Formula & Symmetry & Case & Functional & Result & experimental value \\
\hline
w-indium nitride & - & +3.6% biaxial strain in the (0001) plane & DFT-r2SCAN & strain energy per atom 30.27 meV per atom; mean in-plane stress σ_∥ (positive = tensile) 8.352 GPa & - \\
LiCaN & Pnma & - & r2SCAN+rVV10 & theoretical density 2.41 g/cm³; E_hull (compound itself excluded from the hull) -41 meV per atom; cohesive energy of the solid 3.69 eV atom⁻¹ & - \\
Mg₂AuAgZn₂ & No. 187 & - & DFT-PBE & theoretical band-gap energy 0.00 eV & - \\
CaSiF6 & R3 & - & r2SCAN, of the electrons alone, at long wavelengths & RI 1.391; birefringence 0.012 & - \\
Fe3VO6 & Pna21 & - & r2SCAN+U & maximum local magnetic moment 3.90 Bohr magnetons; energy of the lowest non-ferromagnetic order relative to the ferromagnetic state -178.9 meV per magnetic atom & - \\
TiSiSe & No. 129 & - & DFT (LDA) & elastic stiffness coefficient c44 102.2 GPa; Hill-averaged Poisson ratio 0.207; polycrystalline longitudinal elastic wave velocity v_l 6.901 km s⁻¹; transverse sound velocity v_t of the polycrystalline aggregate 4.196 km s⁻¹; Debye temperature (elastic) 555.1 K & - \\
Cs₂SnBr₂Cl₄ & No. 139 & - & PET-OMat-S (machine-learned potential) & shear modulus (VRH average) 4.15 GPa; VRH Young's modulus 10.61 GPa; maximum phonon frequency at Γ (simulation cell) 272.3 1/cm; Hill-averaged Poisson ratio 0.280; polycrystalline longitudinal elastic wave velocity v_l 1.974 km s⁻¹; transverse sound velocity v_t of the polycrystalline aggregate 1.091 km s⁻¹ & - \\
CoRh(BO₃)₂ & No. 148 & temperature: 300, grain: 20 & Boltzmann equation in r2SCAN & direction-averaged lattice contribution to the thermal conductivity at room temperature from Boltzmann transport theory at the r2SCAN level 59.76 W/m-K; minimum over directions of the lattice thermal conductivity κ_l at room temperature from r2SCAN Boltzmann transport 50.65 W/m-K; lattice thermal conductivity anisotropy ratio κ_max/κ_min at room temperature (BTE, r2SCAN) 1.27; ⟨Γ/ω⟩ (phonon BTE, r2SCAN, 300 K) 0.5 %; off-diagonal fraction κ_OD/κ_L at room temperature (BTE, r2SCAN) 0.0 %; lattice contribution to the thermal conductivity κ_lat (300 K, 20 nm grains, r2SCAN) 11.6 W/m-K & - \\
Al₃SbAs₂ & No. 119 & - & DFT (LDA) & harmonic average of the effective mass of holes over crystal directions 0.212 m_e; shear modulus (VRH average) 36.95 GPa; VRH Young's modulus 93.80 GPa; elastic stiffness coefficient c11 125.1 GPa; elastic stiffness coefficient c12 28.00 GPa & - \\
Cs2CuTaS4 & Fddd & - & HSEsol & atomic volume 30.3 Å³/atom & - \\
BeZnS₂ & No. 156 & - & DFT-PBEsol & atomic volume 16.7 Å³/atom & - \\
1T-SnSe2 & P-3m1 & sheet, 1 layer & r2SCAN+rVV10 & cleavage energy 0.27 J m-2 & - \\
KBaGeP₂ & No. 69 & gap: HSE06, wavelength: 589, thickness: 50 & an independent-particle absorption spectrum (r2SCAN, shifted to HSE06's gap) & theoretical absorption onset offset E_onset − E_g 0.15 eV; spread of the absorption onset energy E_onset between polarisations 0.38 eV; abs. coeff. (589 nm) 29.01 per μm; photovoltaic efficiency limit for an absorber thickness of 50 nm 18.7 %; real refractive index (589 nm) 2.48; optical birefringence at 589 nm 0.550 & - \\
FeB-type HfSi & Pnma & neutral Hf vacancy, 32-atom cell & DFT-PBEsol & average displacement of first-nearest-neighbor atoms away from the defect site -0.084 Å; maximum host-atom displacement 0.119 Å & - \\
BaAgAs & P63/mmc & - & DFT-r2SCAN & theoretical density 6.36 g/cm³; E_hull (compound itself excluded from the hull) -79 meV per atom; cohesive energy of the solid 3.54 eV atom⁻¹ & - \\
K₂ZnO₂ & No. 72 & - & DFT-r2SCAN & theoretical density 3.49 g/cm³; E_hull (compound itself excluded from the hull) -18 meV per atom; cohesive energy of the solid 3.25 eV atom⁻¹ & density 3.36 g/cm³ (single crystal, directly measured, not X-ray) \\
lithium niobite (LiNbO₂) & No. 194 & no spin & DFT-r2SCAN & atomic volume 9.5 Å³/atom & LiNbO2 (P63/mmc): volume 9.66 Å³/atom (diffraction) \\
ceria (cerium dioxide) & No. 225 & at 5 GPa & DFT-r2SCAN & atomic volume 13.1 Å³/atom & CeO2 (Fm-3m) at ambient pressure: volume 13.18 Å³/atom (298 K, diffraction) \\
ScTaC₂ & No. 166 & - & DFT-r2SCAN & theoretical band-gap energy 0.00 eV & - \\
BaB2C6 & Fmm2 & - & DFT-r2SCAN & theoretical density 3.18 g/cm³; E_hull (compound itself excluded from the hull) 23 meV per atom; cohesive energy of the solid 6.91 eV atom⁻¹ & - \\
Pt₄SiH₂ & No. 123 & - & DFT-PBEsol & e-ph-limited resistivity at room temperature, minimised over current direction 3.81 uOhm cm; electrical resistivity anisotropy ratio (max/min) 1.62; phonon-limited electrical resistivity at 77 K from the Ziman formula 0.63 uOhm cm; phonon-limited temperature coefficient of resistivity α (300 K) 0.473 % per K; Drude transport lifetime τ_tr at room temperature 16.4 fs; plasma frequency (PBEsol) 7.64 eV & - \\
ThIr₃(221) & No. 221 & - & DFT-PBE & workfunction 3.92 eV & - \\
ScGe₂SbS₅ & - & free-standing 2D crystal, -1% uniaxial strain along a shortest lattice vector & DFT-PBE & strain energy per atom -0.789 meV per atom; σ_2D (uniaxial, tensile positive) -0.840 N/m & - \\
KSrPo₃ & No. 63 & no spin & r2SCAN+rVV10 & ΔH_f -0.91 eV atom⁻¹ & - \\